Within r²SCAN, the 119Sn Mössbauer spectrum of orthorhombic BaCuSn4 [Cmcm] is found to have an average isomer shift relative to CaSnO3 or SnO2 of 2.51 mm/s. triclinic C10H12N2O7 [P1] was studied in r²SCAN+rVV10, where its average volume per atom equals 9 Å³/atom. As measured, it has a volume of 9.33 Å³/atom (298 K, diffraction). Within r²SCAN+rVV10, CmTeCl [P4/nmm] is found to have a net magnetisation of 7 μB per formula unit and a magnetization of 1.03 T. orthorhombic ErCoGe2 [Cmcm] was studied in r²SCAN (remark: 4f levels left out), where its theoretical band gap Eg equals 0.0 eV. cubic YSc3O6 [Ia-3] was studied in r²SCAN, where its αV/3 at 1000 K equals 9.0 ppm/°C and its αV/3 at 1300 K equals 9.1 ppm/°C. LaGaIn2O6 [R-3] was studied in optPBE-vdW, where its softest optical mode frequency at q = 0 (negative if unstable) equals 101.1 1/cm. Within HSE06+BSE, delafossite CuAlO2 [R-3m] (remark: doubtful: the reference from which the result counts may be unsound) is found to have a lowest direct exciton binding energy of 0.573 eV. Within r²SCAN, the (10-10) surface of Ba3CaIr2O9 [P-3m1] (ending in half a plane of O over BaIr) is found to have a work function of 3.9 eV.